At the PET-OMat-S (machine-learned potential) level, Zr₂MoPd [Fm3̄m] shows a K0 of 147 GPa.
According to SevenNet-l3i5 (machine-learned potential), LaZnSi [I4₁md] has a K0 of 75 GPa.
According to DFT (r2SCAN), Cu₂SnS₂ [Pm] has a K0 of 41 GPa.
When TiNiSn (F-43m) is measured, the bulk modulus is 124.9 GPa. At the BLYP level, half-Heusler TiNiSn [F-43m] shows a K0 of 110 GPa.
At the PET-OMat-S (machine-learned potential) level, CaPt₂B₂C [I4/mmm] shows a K0 of 184 GPa.
At the DFT (r2SCAN) level, Ba₂PdPt₃Ga₄ [P4̄m2] shows a K0 of 88 GPa.
According to r²SCAN+rVV10, NiVSe₄ [Cm] has a K0 of 41 GPa.
At the PET-OMAD-S (machine-learned potential) level, Hg₂Zn₄SeTe₅ [P3m1] shows a K0 of 46 GPa.
At the r²SCAN+rVV10 level, La₂SnSe₅ [Pbam] shows a K0 of 71 GPa.
According to DFT (r2SCAN), Rb2UO2Cl4·2H2O [P-1] has a K0 of 15 GPa.
Experimentally, Cd2SiO4 (Fddd) has a bulk modulus of 119.5 GPa (by diffraction, on a single crystal). According to r²SCAN, Reuss's bound, as under hydrostatic pressure, Cd₂SiO₄ [Fddd] has a K0 of 123 GPa.
According to MACE-MPA-0 (machine-learned potential), TiCu4Al3 [I4/mmm] has a K0 of 129 GPa.
According to DFT (r2SCAN), ZrWNi₆ [P6̄m2] has a K0 of 228 GPa.
At the revPBE+D3, Reuss's bound, as under hydrostatic pressure level, antigorite (Mg₄₈Si₃₄O₈₅(OH)₆₂) shows a K0 of 63 GPa.
According to DFT (r2SCAN), Mn₂Ni₉Pd [P4/mmm] has a K0 of 194 GPa.
At the DFT (r2SCAN) level, Nb2MoSi2 [P4/mbm] shows a K0 of 217 GPa.